{"compound": "HfPd6In", "space_group": "P4/mmm, no. 123", "method": "r²SCAN+SOC", "volume [Å³ per atom]": 15.9}
{"compound": "C16H24N2NiO10S2", "space_group": "P-1, no. 2", "method": "r²SCAN+rVV10", "volume [Å³ per atom]": 9.3}
{"compound": "Nb4Mn", "space_group": "I4/m, no. 87", "system": "biaxially strained by +3% in the (001) plane", "method": "HSE06", "volume [Å³ per atom]": 17.0}
{"compound": "Ni5TlGa2", "space_group": "I4/mmm, no. 139", "method": "r2SCAN", "volume [Å³ per atom]": 13.7}
{"compound": "beta-BBO (BaB2O4)", "method": "r2SCAN", "volume [Å³ per atom]": 13.8, "experiment": "volume 13.73 Å³/atom (293 K, diffraction)"}
{"compound": "La4Rh4O11", "space_group": "Pm, no. 6", "method": "r2SCAN", "volume [Å³ per atom]": 13.0}
{"compound": "Ga2AlB3", "space_group": "P63/mmc", "method": "r2SCAN", "volume [Å³ per atom]": 11.5}
{"compound": "Ca3Rh4Sn4", "space_group": "I-43m", "method": "r2SCAN", "volume [Å³ per atom]": 23.1}
{"compound": "K2NaInH6", "space_group": "Fm-3m, no. 225", "method": "r2SCAN", "volume [Å³ per atom]": 14.8}
{"compound": "ZrRuSn", "space_group": "P-62m, no. 189", "method": "PET-OMat-S (machine-learned potential)", "volume [Å³ per atom]": 19.1}
{"compound": "Cu8AgAu", "space_group": "P2/m, no. 10", "method": "EAM (force field)", "volume [Å³ per atom]": 13.2}
{"compound": "full-Heusler TaFe2Al", "system": "at 8 GPa", "method": "EAM (force field)", "volume [Å³ per atom]": 12.9}
{"compound": "CdTe", "space_group": "P63/mmc, no. 194", "method": "MS0", "volume [Å³ per atom]": 28.0, "experiment": "CdTe (F-43m): volume 34.01 Å³/atom (diffraction)"}
{"compound": "In3Ga4P3Sb4", "space_group": "R3m, no. 160", "system": "at 2 GPa", "method": "r2SCAN", "volume [Å³ per atom]": 26.7}
{"compound": "Au4AgGa", "space_group": "Cmmm, no. 65", "method": "r2SCAN", "volume [Å³ per atom]": 17.2}
{"compound": "Gd1.25Y0.75WO6", "space_group": "P212121, no. 19", "system": "disordered solid solution", "method": "r2SCAN", "volume [Å³ per atom]": 13.3}